{"formula": "FePdSb4", "sg": "P2/m", "xc": "r²SCAN", "mean atomic volume [Å³ per atom]": 22.1}
{"formula": "tetragonal MnRhPd6", "sg": "P4/mmm", "xc": "SevenNet-l3i5 (machine-learned potential)", "mean atomic volume [Å³ per atom]": 15.0}
{"formula": "tetragonal ScZr2Rh2", "sg": "I4/mmm", "xc": "r²SCAN", "mean atomic volume [Å³ per atom]": 18.2}
{"formula": "triclinic C6H7FO3", "sg": "P1", "case": "4 GPa", "experiment": "C6H7FO3 (P1) at ambient pressure: volume 8.39 Å³/atom (150 K, diffraction)", "xc": "PET-OMat-S+D3(BJ) (machine-learned potential)", "mean atomic volume [Å³ per atom]": 7.1}